Simulation summary

Ba2N (R-3m); SevenNet-l3i5 (machine-learned potential); volume 36 Å³ per atom; vs observed: volume = 35.03 Å³/atom (293 K, diffraction)
Zn4SiPo6 (C222); r²SCAN+rVV10; volume 32 Å³ per atom
A15 Nb₃Ir; DFT (r2SCAN); volume 17 Å³ per atom; vs observed: volume = 16.92 Å³/atom (diffraction)
W₃Te₂Br₂ (R3, rhombohedral); r²SCAN+D4; volume 25 Å³ per atom
rock-salt SrTe (Fm-3m); DFT (PBEsol); volume 36 Å³ per atom
Ti₃V₂F₁₅ (P2/m, monoclinic); r²SCAN+U; volume 16 Å³ per atom
HfZrCN (P3m1, trigonal); DFT (PBEsol); volume 12 Å³ per atom
NbCo₂Al (P4/mmm, tetragonal); DFT (PBEsol); volume 12 Å³ per atom
BaBeTiO₄ (P6₃, hexagonal); DFT (r2SCAN); volume 14 Å³ per atom
rutile stannic oxide (P4₂/mnm, tetragonal), at 3 GPa; PET-OMAD-S (machine-learned potential); volume 12 Å³ per atom; vs observed: SnO2 (P42/mnm) at ambient pressure: volume = 11.92 Å³/atom (diffraction)
Ni3Be2Zn3 (P4/mmm); DFT (r2SCAN); volume 11 Å³ per atom
L12 scandium trialuminide; DFT (PBE); volume 17 Å³ per atom
SrPdS₂ (Cmcm, orthorhombic); r²SCAN+rVV10; volume 23 Å³ per atom
CuF6 (R-3); DFT (r2SCAN); volume 12 Å³ per atom
sodium ferrite (P2₁3, cubic); r²SCAN+U; volume 15 Å³ per atom; vs observed: NaFeO2 (Pna21): volume = 13.60 Å³/atom (diffraction)
Lu₃YTeSe₅ (Cm, monoclinic); optB86b-vdW; volume 28 Å³ per atom